Reported measurements

MnF2 (rutile, P42/mnm, Z = 2, powder, 770 K, X-ray diffraction) | measured | volume of the conventional unit cell 80 Å³
NaGaSe2O6 (Pnma, Z = 4, 173 K, diffraction) | measured | volume of the conventional unit cell 515 Å³
NaV3Fe3O12 (P1, Z = 2, diffraction) | measured | volume of the conventional unit cell 480 Å³
Nb3Sn (β-W type, Pm-3n, Z = 2, sintered at 1000 C) | measured | volume of the conventional unit cell 148 Å³
AuSn (B8_1, P63/mmc, 4 atoms per cell) | measured | volume of the conventional unit cell 89 Å³
H3C3NO (Pna21, Z = 8, 100 K, diffraction) | measured | volume of the conventional unit cell 590 Å³
FeS2 (cubic, Pa-3, Z = 4, powder, 301 K, X-ray diffraction) | measured | volume of the conventional unit cell 159 Å³
WB (α-MoB type, tetragonal, I41/amd, Z = 8) | measured | volume of the conventional unit cell 164 Å³